[r²SCAN] S4Te3Zn7 (R3m): min. optical phonon freq. at Γ (imag. as negative) = 28.25 cm^-1, Tr(κL)/3 at room temperature = 7.870 W/m-K, κ_lat ⊥ c at room temperature = 8.761 W/m-K, c-axis lattice thermal conductivity at room temperature = 6.087 W/m-K, average lattice thermal conductivity of the isotopically pure crystal at room temperature = 8.113 W/m-K
[r²SCAN] AgLuSn (P-62m): unscreened intraband plasma energy = 1.85 eV, smallest principal value of unscreened ħω_p = 1.51 eV, lowest plasmon frequency = 13.72 eV, solar absorptance of an opaque sample = 49 %, light transmittance τv of a 10 nm layer = 20 %, spectral width of the indefinite-permittivity range = 0.00 eV
[r²SCAN] omega-phase Zr, NM calculation: shear modulus of elasticity = 49.3 GPa, elastic modulus = 127 GPa [measured: Zr (P6/mmm): shear modulus 45.1 GPa (ultrasonic interferometry at 6.9-10.9 GPa), Young's modulus 118.3 GPa (ultrasonic velocities)]
[r2SCAN+U] Ba3Fe2MoO9 (P-3m1): separation of the two highest valence bands in the VBM spin channel = 0.00 eV
[r²SCAN] B4Co3Ni (Pm): 44 component of the elastic stiffness tensor in Voigt notation = 162 GPa, 55 component of the elastic stiffness tensor in Voigt notation = 138 GPa, 66 component of the elastic stiffness tensor in Voigt notation = 214 GPa, 15 component of the elastic stiffness tensor in Voigt notation = 8.1 GPa, 25 component of the elastic stiffness tensor in Voigt notation = 3.2 GPa, 35 component of the elastic stiffness tensor in Voigt notation = -0.7 GPa
[r2SCAN+rVV10] AlInP2 (100) (P-4m2) [zincblende (110)] on a Ba2ZnAs2 (010) (Ibam) substrate: work of interfacial separation = 0.66 J/m2, shortest interatomic distance across the interface = 2.87 Å, interfacial dipole = 2.17 eV
[r2SCAN+rVV10] rocksalt MnTe (Fm-3m): energy above the convex hull = 57 meV/atom, cohesive energy of the solid = 3.49 eV/atom, D_calc = 6.24 g cm⁻³, ΔEf with SOC = -0.501 eV/atom [measured: MnTe (P63/mmc): cohesive energy 3.03 eV per atom (heats of formation), formation enthalpy -26.6 kcal/mol (298 K, calorimetry); MnTe (hexagonal, P63/mmc): density 6 g/cm³ (298 K)]
[HSE06] GaInO4Zn (R3m), Li_In, 1 out of 4: calculated HOMO-LUMO energy gap ΔEHL = 1.903 eV, total magnetization of the cell = 2 Bohr magnetons, largest on-site spin moment = 0.625 Bohr magnetons